First-principles data

- Ag2CdSiTe4 (I-42m): PBEsol+D3(BJ) heat of formation -0.03 eV per atom
- amorphous As43Te32Se25: r²SCAN+rVV10 (remark: a learned potential made the glass; this method failed its lab check; its conductivities tend to be low) Allen–Feldman κ at 100 K 0.123 W/(m K), Allen–Feldman κ at 150 K 0.128 W/(m K), Allen–Feldman κ at 200 K 0.130 W/(m K), Allen–Feldman κ at 250 K 0.131 W/(m K), Allen–Feldman κ at 400 K 0.132 W/(m K), Allen–Feldman κ at 500 K 0.133 W/(m K)
- Pd8CuGe2 (Immm): r²SCAN palladium 4d occupation number per atom 9.3, E$_{F}$-referenced center of mass of the occupied Pd 4d partial DOS -2.82 eV, copper 3d occupation number per atom 9.8, E$_{F}$-referenced center of mass of the occupied Cu 3d partial DOS -2.06 eV, germanium 4s occupation number per atom 1.4, E$_{F}$-referenced center of mass of the occupied Ge 4s partial DOS -9.41 eV
- FrLiZnPo2 (I-4m2): r²SCAN+rVV10 heat of formation -0.83 eV per atom
- SiSe$_{2}$ (I$\bar{4}$2d): DD-r²SCANH computed band-gap energy 3.78 eV [lab value: SiSe2 (phase not stated): band gap 2.4 eV]
- TlNp$_{2}$F$_{8}$ (C2/m): r²SCAN+U thallium 6s occupation number per atom 1.9, E$_{F}$-referenced center of mass of the occupied Tl 6s partial DOS -3.92 eV, thallium 6p occupation number per atom 0.3, E$_{F}$-referenced center of mass of the occupied Tl 6p partial DOS -5.79 eV, neptunium 6d occupation number per atom 1.0, E$_{F}$-referenced center of mass of the occupied Np 6d partial DOS -6.41 eV
- spinel MnFe$_{2}$O$_{4}$(3 1 1) surface (Fd$\bar{3}$m): r²SCAN+U E$_{surf}$ 1.44 J m-2
- WMoSe4 (P-6m2), Se migration by the interstitial mechanism, path: the easiest: HSE06 on a learned potential's paths diffusion energy barrier 0.32 eV
- ZnFe$_{2}$O$_{4}$ (Imma): HSE06 average volume per atom 10.6 Å3/atom [lab value: ZnFe2O4 (Fd-3m): volume 10.74 Å³/atom (diffraction)]
- Pm$\bar{3}$m Ti$_{3}$InN(110)/P$\bar{3}$m1 CaMg$_{2}$Bi$_{2}$(0001) junction: r²SCAN+rVV10 shortest interatomic distance across the interface 2.71 Å, interface dipole potential step ΔV 0.42 eV
- ScAl$_{2}$CON (R$\bar{3}$m), conduction-band electrons: r²SCAN+SOC (remark: The undoped crystal's own electrons and holes change the coefficient by 10 μV/K or more up to 10¹⁹ per cm³ at 600 K and up to 10²⁰ at 900 K, and the second set's often at heavier doping and lower temperature too. Those values, of which some even have their sign reversed, hang on the gap, and on giving electrons and holes the same relaxation time. r2SCAN usually makes a gap too narrow. HSE06 gives these bands a gap of 1.08 eV) absolute Seebeck coefficient S(T = 300 K) at doping level N = 1e+18 cm⁻³ -627 uV/K, absolute Seebeck coefficient S(T = 300 K) at doping level N = 1e+19 cm⁻³ -431 uV/K, absolute Seebeck coefficient S(T = 300 K) at doping level N = 1e+20 cm⁻³ -240 uV/K, absolute Seebeck coefficient S(T = 300 K) at doping level N = 1e+21 cm⁻³ -89 uV/K
- CN$_{2}$OSe$_{2}$ (P2$_{1}$2$_{1}$2$_{1}$): HSE06+D3(BJ) computed min. direct gap 2.309 eV, median energy of optical excitations 6.559 eV
- K$_{3}$Pb$_{2}$PaTe$_{6}$ (C2/m): r²SCAN+rVV10 heat of formation -1.02 eV per atom
- LiAgGa$_{2}$ (P4/mmm): r²SCAN+rVV10 mass per unit volume 6.74 g/cm^3, signed distance to the hull of all other phases (positive above) 58 meV/atom, E$_{coh}$ per atom 2.87 eV per atom, electronic DOS g(E$_{F}$) 0.28 per eV per atom
- BiGaV$_{2}$O$_{8}$ (P$\bar{3}$m1): r²SCAN pressure derivative of the band gap 11.1 meV/GPa, computed volume deformation potential of the band gap a$_{V}$ -1.27 eV, K 115 GPa
- CaTa2N4 (R-3m): HSE06 computed direct band gap 1.53 eV
- CsMg$_{3}$CdAs$_{3}$ (Pmm2), point defect F$_\text{i}$[0], supercell size: 32 atoms, reference: pure elements: LDA (remark: doubtful: it includes the strain energy of another functional's geometry) energy of formation -3.61 eV
- Sc$_{2}$HfTaN$_{4}$ (P2/m): r²SCAN bulk modulus 261 GPa
- MoNiAu$_{2}$ (P4mm): PBEsol (remark: without LO-TO splitting) highest optical phonon frequency at Γ 256 cm⁻¹
- stannite Cu$_{2}$HgSiTe$_{4}$ (I$\bar{4}$2m), point defect Si$_\text{Cu}$, defect formation energy minimized over growth conditions: r²SCAN+rVV10 with HSE06 band edges midgap formation energy 2.03 eV
- C$_{14}$H$_{28}$CoN$_{2}$O$_{16}$P$_{4}$ (P$\bar{1}$): r²SCAN+rVV10 bulk-to-shear modulus ratio 1.89, longitudinal sound velocity 4.10 km/s, transverse speed of sound 2.29 km/s, average acoustic velocity 2.54 km/s, Debye temperature T$_{D}$ 362 K, minimal lattice thermal conductivity (k$_{min}$) 1.1 W/(m K)
- CuCdAlS$_{3}$ (Cm): r²SCAN magnetization M 0.00 μB per atom
- P4/mmm TiAl(101)/Pnma Sr$_{3}$SiO(100) junction: r²SCAN+rVV10 shortest interatomic distance across the interface 3.02 Å, interface dipole potential step ΔV 2.20 eV
- PbIF (P4/nmm): HSE06 ion-clamped dielectric constant 5.29, n 2.30, birefringence Δn 0.364, optical reflectivity at photon energies below E$_{g}$ 0.155, α$_{e}$ 11.1 Å³ per formula unit
- Ca$_{2}$PtO$_{4}$ (P$\bar{6}$2m): HSE06 computed direct band gap 2.96 eV
- ZrBr$_{3}$ (P6$_{3}$/mcm): HSE06 computed direct band gap 1.03 eV
- Ra$_{4}$PoI$_{5}$ (Immm): r²SCAN+rVV10 average Bader volume of Ra 35.8 Å^3, average Bader volume of Po 62.2 Å^3, average Bader volume of I 57.7 Å^3
- BeSiP2 (I-42d), P vacancy: r²SCAN with HSE06 band edges 0–0 transition energy for hole capture starting from charge state 0 1.10 eV, E$_{rel}$ (h⁺ capture at q = 0) 0.19 eV, mean phonon energy ħω for hole capture at q = 0 40 meV, lower-bound Huang-Rhys factor for capture of a hole by the defect with charge 0 4.7, classical hole capture barrier from the configuration coordinate diagram (initial charge 0) 1.11 eV, E$_{em}$ (radiative h⁺ capture, initial charge 0) 0.91 eV
- MgHf$_{2}$Zr$_{3}$N$_{6}$ (C2/m): r²SCAN elastic stiffness constant C$_{11}$ 475 GPa, elastic stiffness constant C$_{12}$ 127 GPa, elastic stiffness constant C$_{13}$ 150 GPa, elastic stiffness constant C$_{22}$ 476 GPa, elastic stiffness constant C$_{23}$ 152 GPa, elastic stiffness constant C$_{33}$ 444 GPa
- Ti$_{3}$TaGe$_{2}$C$_{2}$ (P3m1): r²SCAN optical reflectivity R at 450 nm 47 %, optical reflectivity R at 550 nm 45 %, optical reflectivity R at 633 nm 49 %, optical reflectivity R at 650 nm 50 %
- a-SiN$_{0.149}$ (ρ = 2.433 g/cm³): r²SCAN with HSE06's shift (remark: a learned potential made the glass; this method failed a lab check: refractive index) n(633 nm) 4.109
- CuAlGeTe$_{4}$ (I$\bar{4}$): r²SCAN bulk modulus 36 GPa